DFT results

## Li3Pd2Tl in P-62m
r2SCAN meta-GGA results
atomic volume: 16 Å3/atom

## LiAgCl2 in P4/mmm
r2SCAN+D3(BJ) results
atomic volume: 19 Å3/atom

## Rb2NiF6 in Fm-3m
MACE-MPA-0 (machine-learned potential) results
atomic volume: 18 Å3/atom
expt.: volume = 16.83 Å³/atom (diffraction)

## RbN4Br in I4/mmm
r2SCAN+rVV10 results
atomic volume: 25 Å3/atom

## K2BaCe2As4 in R-3m
r2SCAN+rVV10 results
atomic volume: 31 Å3/atom

## ReTc2C in P-6m2
r2SCAN meta-GGA results
atomic volume: 12 Å3/atom

## MoAlP in I4mm
r2SCAN meta-GGA results
atomic volume: 14 Å3/atom

## ScAl2N3 in R3m
r2SCAN+rVV10 results
atomic volume: 11 Å3/atom

## Ti2VCN2 in I4/mmm
r2SCAN meta-GGA results
atomic volume: 9 Å3/atom

## Al2Ir in P4/mmm
MACE-MPA-0 (machine-learned potential) results
atomic volume: 17 Å3/atom

## gamma-CuI in F-43m
PET-OMAD-S (machine-learned potential) results
atomic volume: 26 Å3/atom
expt.: volume = 29.08 Å³/atom (diffraction)

## hcp cadmium, under an applied pressure of 2 GPa
r2SCAN meta-GGA results
atomic volume: 21 Å3/atom
expt.: Cd (P63/mmc) at ambient pressure: volume = 21.59 Å³/atom (diffraction)

## BaAgSb in P6_3/mmc
PET-OMAD-S (machine-learned potential) results
atomic volume: 30 Å3/atom
expt.: volume = 30.99 Å³/atom (diffraction)

## body-centered cubic lithium, biaxially strained by -1.5% in the (001) plane
WC results
atomic volume: 20 Å3/atom
expt.: unstrained Li (Im-3m): volume = 21.05 Å³/atom (20 K, diffraction)

## SiGe in P-6m2
DFT (PBEsol) results
atomic volume: 21 Å3/atom

## L11 PtCu, under an applied pressure of 5 GPa
EAM (force field) results
atomic volume: 12 Å3/atom

## K2Ag2SnTe4 in Fmm2
r2SCAN+rVV10 results
atomic volume: 32 Å3/atom

## PdBi in C2/m
r2SCAN meta-GGA results
atomic volume: 22 Å3/atom
expt.: PdBi (P63/mmc): volume = 22.04 Å³/atom (diffraction)

## Mg3Sb2 in C2/m
PET-OMAD-S (machine-learned potential) results
atomic volume: 26 Å3/atom
expt.: Mg3Sb2 (P-3m1): volume = 26.18 Å³/atom (diffraction)

## sulvanite-type copper tantalum telluride
r2SCAN+rVV10 results
atomic volume: 26 Å3/atom

## hafnium germanate in P-4m2
r2SCAN meta-GGA results
atomic volume: 10 Å3/atom
expt.: HfGeO4 (I41/a): volume = 10.34 Å³/atom (diffraction)

## strontium orthoplumbate in Pbam
DFT (PBE) results
atomic volume: 16 Å3/atom
expt.: volume = 15.47 Å³/atom (diffraction)

## Ga2AlPAs2 in I-4m2, -3.6% biaxial strain in the (100) plane
DFT-LDA results
atomic volume: 21 Å3/atom

## NiAs-type palladium monotelluride, under an applied pressure of 2 GPa
DFT (PBE) results
atomic volume: 22 Å3/atom
expt.: PdTe (P63/mmc) at ambient pressure: volume = 21.17 Å³/atom (diffraction)